| Compound | Symmetry | System | Functional | Remark | Volume [Å³ per atom] | experiment |
|---|---|---|---|---|---|---|
| MoCr2C | Cmcm | - | PBEsol | - | 10 | - |
| YGaN2 | Pmc21 | - | r²SCAN | - | 14 | - |
| Ba2HfS4 | Pnma | - | r²SCAN+rVV10 | - | 29 | - |
| Sr₄Ir₄Ga₂SiGe | I4mm | - | r²SCAN | - | 23 | - |
| CrMoPt₈ | P4/m | - | PBEsol | - | 15 | - |
| Sr₃CaAu₄Sb₄ | Fmm2 | - | HSE06 | - | 28 | - |
| zinc tin phosphide (ZnSnP₂) | P-4m2 | - | r²SCAN | - | 23 | - |
| BiGaO₃ | P4mm | - | MACE-MPA-0+D3(BJ) (machine-learned potential) | - | 13 | - |
| NbS₂I₂ | P-1 | - | r²SCAN+rVV10 | - | 29 | - |
| TaW₄Mo | P-3m1 | - | HISS | - | 16 | - |
| Sc₁₅Mg₆B₁₈F₂ | P31m | - | r²SCAN | - | 14 | - |
| AlZr₂Au₃ | P4/mmm | - | HSE06 | - | 18 | - |
| RbYZnCl6 | P-31c | - | r²SCAN+rVV10 | - | 30 | - |
| CrNi₃Al₂ | Cmmm | spins parallel | r²SCAN | doubtful | 12 | - |
| SrCuGa2Si | Imm2 | - | r²SCAN | - | 19 | - |
| TaSbO5 | P21/c | - | HSE06 | - | 12 | - |
| SrInGe | C2/m | - | PBEsol | - | 26 | - |
| Nb4AuSnB2 | P-6m2 | - | r²SCAN | - | 16 | - |
| La₂Cr₂CSi₂ | I4/mmm | - | SevenNet-0 (machine-learned potential) | - | 19 | - |
| CaCu₄P₂ | R-3m | - | r²SCAN | - | 15 | - |
| magnesite (magnesium carbonate) | R-3c | at 5 GPa | PBEsol | - | 9 | MgCO3 (R-3c) at ambient pressure: volume = 9.32 Å³/atom (diffraction) |
| Ni₂VTe₂ | P4mm | - | r²SCAN | - | 19 | - |
| SrNi₄Sn₆ | I-42m | - | r²SCAN | - | 20 | - |
| Sn₆AlGa₂N₃ | C2/m | - | PBEsol | - | 19 | - |